Calculated properties

## CoErGa2 [Cmcm, #63]
r²SCAN results
density: 9.14 g/cm³
energy above competing phases: 33 meV/atom
states at Fermi level: 0.77 per eV per atom

## Rh3TlC [Pm-3m]
r²SCAN results
density: 12.51 g/cm³
energy above competing phases: 42 meV/atom
cohesive energy: 5.17 eV/atom
states at Fermi level: 0.17 per eV per atom

## InNaSe2 [R-3m, #166], biaxial ε∥ = +1.2%, (0001) plane
PBE results
volume: 25.7 Å³ per atom
experiment: unstrained InNaSe2 (R-3m): volume 23.79 Å³/atom (diffraction)

## Cu2HgTe5Y2 [R3m, #160]
HSE06 results
calculated band gap: 0.93 eV

## B2NbTa [P4/mmm, #123], lattice fixed to that of TaNbC2
PBEsol results
density of states within about 0.2 eV of the Fermi level: 0.187 states/eV per atom
mean Fermi velocity: 6.038 10⁵ m/s

## LaN2Th [P63/mmc, #194], (10-11) face
r²SCAN results
surface energy: 1.22 J/m²

## LiMoNbO6 [R3, #146]
r²SCAN results
remark: without LO-TO splitting
highest zone-center phonon frequency: 953 cm⁻¹

## t-O2Zr, +2% axial strain in the [110] direction
PBEsol results
remark: doubtful
hole mass (harmonic mean over directions): 1.384 m_e

## ScSiV [P4/nmm, #129]
r²SCAN results
remark: the magnetic order is undecided
largest atomic moment: 0.22 μB
magnetisation: 0.14 T
size of the spin polarisation at Fermi level: 27 %
lead of parallel spins over the best other order: 2.8 meV per magnetic atom

## alpha-B2O3 [P3121]
r2SCAN+rVV10 results
calculated band gap: 7.38 eV
experiment: band gap 9.0 eV (α, hexagonal)

## CdFe2O6Si [P-1, #2]
PBE results
net magnetic moment: 0.00 μB per atom

## MnFe2TcO6 [R32]
r2SCAN+U results
density: 5.62 g/cm³
energy above competing phases: 42 meV/atom

## BrSTi [P21/m, #11]
r²SCAN results
net magnetic moment: 0.00 μB per atom

## Cu2MoRu [P4/mmm]
LDA results
volume: 12.6 Å³ per atom

## Co2Cs2O5 [Cmc21, #36]
r2SCAN+U results
volume: 19.3 Å³ per atom

## P2ThY [R-3m, #166]
r²SCAN results
least plasma energy over polarisations: 4.53 eV
share of sunlight that a flat surface absorbs: 57 %
plasmonic quality −ε1/ε2 at 633 nm: 0.00
reflectance at 633 nm: 25 %
transmittance of daylight through a film 10 nm thick: 55 %
contrast of the reflectance between polarisations at 633 nm: 3 points

## AlB2-type MgB2 [P6/mmm]
PBE results
resistivity times mean free path, ρλ (in the basal plane): 8.488 10⁻¹⁶ Ω m²
resistivity times mean free path, ρλ (along c): 10.67 10⁻¹⁶ Ω m²

## S4SiSn [P-4m2, #115]
LDA results
lowest optical phonon at the zone centre (negative if imaginary): 47.08 cm⁻¹

## Mn3NNi [P4/mmm, #123]
r²SCAN results
remark: the magnetic order is undecided
largest atomic moment: 4.18 μB
magnetisation: 0.49 T
size of the spin polarisation at Fermi level: 53 %
lead of parallel spins over the best other order: -130 meV per magnetic atom

## Na2PtH2 [Fdd2]
r²SCAN results
volume: 16.5 Å³ per atom

## HfAu2In [Fm-3m]
PBEsol results
lattice constant a: 6.686 Å
density: 15.28 g/cm³
mean distance to the nearest neighbour: 2.895 Å
experiment: a = 6.514 Å (Cu2AlMn type, major phase of a two-phase alloy; Heusler ordering not confirmed, X-ray powder diffraction)

## Pd2Th [I4/mmm, #139]
PBEsol with the coupling to phonons results
Sommerfeld coefficient γ: 3.31 mJ/(mol K²)

## tetragonal perovskite O3PbTi, at 4 GPa
PBEsol results
lattice constant a: 3.876 Å
mean distance to the nearest neighbour: 2.013 Å
shortest distance from Pb to its first shell of neighbours: 2.544 Å
longest distance from Pb to its first shell of neighbours: 2.757 Å
experiment: O3PbTi (tetragonal perovskite, P4mm) at ambient pressure: a = 3.895, c = 4.146 Å (298 K)

## CeCl6Cs2Li elpasolite
r2SCAN+rVV10 results
density: 3.52 g/cm³
energy above competing phases: 7 meV/atom
cohesive energy: 4.03 eV/atom